Simulation summary

When Li₃Ce₂ZrSe₆ (C2/m) is calculated with r2SCAN, the energy above hull is 40 meV/atom, the cohesive energy is 4.56 eV/atom and the density is 5.01 g/cm³.

We ran r2SCAN on Ta₂Ru₃ (I4/mmm) (remark: metallic, and in good metals electrons carry most of the heat) and found that its bulk over shear modulus is 2.79, its longitudinal sound speed is 5.14 km/s, its transverse sound speed is 2.53 km/s, its mean sound speed is 2.84 km/s, its Debye temperature is 339 K and its minimum lattice thermal conductivity is 0.91 W/(m K).

We ran HSE06 on LaAg₃Ti₄O₁₂ (Im-3) and found that its calculated gap of one spin is 2.67 eV.

Experiment gives FePS3 (C2/m) an ordered moment of 4.52 μB (monoclinic layered, single crystal, for Fe, 2 K, single-crystal neutron diffraction). When FePS₃ (iron phosphorus trisulfide) (C2/m) is calculated with LAK, the spin moment of Fe is 3.53 μB.

We ran r2SCAN on α-boron suboxide (temperature: 300 K) and found that its frequency below which heat is carried in 100 nm grains (50%) is 278 cm-1 and its frequency below which heat is carried in 100 nm grains (90%) is 530 cm-1.

When Al₄Si₂O₈(OH)F₃ (Pc) is calculated with r2SCAN, the distance to the next valence band is 0.01 eV.

When an oxygen interstitial (Oᵢ) in SnO₂ glass (arithmetic mean over sites) is calculated with HSE06 (remark: this method failed its lab check; a learned potential made the glass), the effective correlation energy U (charge 0) is 0.92 eV and the effective correlation energy U (charge -1) is -0.83 eV.

We ran r2SCAN shifted to the HSE06 gap on GdAgS₂ (P4₁2₁2) and found that its refractive index at 589 nm (across c) is 2.68 and its refractive index at 589 nm (along c) is 2.63.

We ran r2SCAN on ZrPd₅Sb (P4/mmm) and found that its nearest neighbours (Pd–Sb) is 2.70 Å, its nearest neighbours (Pd–Pd) is 2.82 Å and its nearest neighbours (Zr–Pd) is 2.82 Å.

When Rb₃AsSe₄ (Pnma) (temperature: 300 K) is calculated with r2SCAN+rVV10, the median free path (heat carriers) is 11 nm, the median speed (heat carriers) is 1.3 km/s and the median lifetime (heat carriers) is 7.2 ps.

When double perovskite La₂ZnPtO₆ is calculated with r2SCAN, the mean electron effective mass is 1.20 electron masses.

When La₂Pt₄AgSi₃ (P-4m2) is calculated with r2SCAN, the plasma frequency is 4.30 eV, the rms Fermi velocity is 5.93 ×10⁵ m/s, the resistivity times mean free path is 16.4 ×10⁻¹⁶ Ω m², the lowest plasma frequency is 2.93 eV, the highest plasma frequency is 4.84 eV and the resistivity times mean free path along best axis is 12.8 ×10⁻¹⁶ Ω m².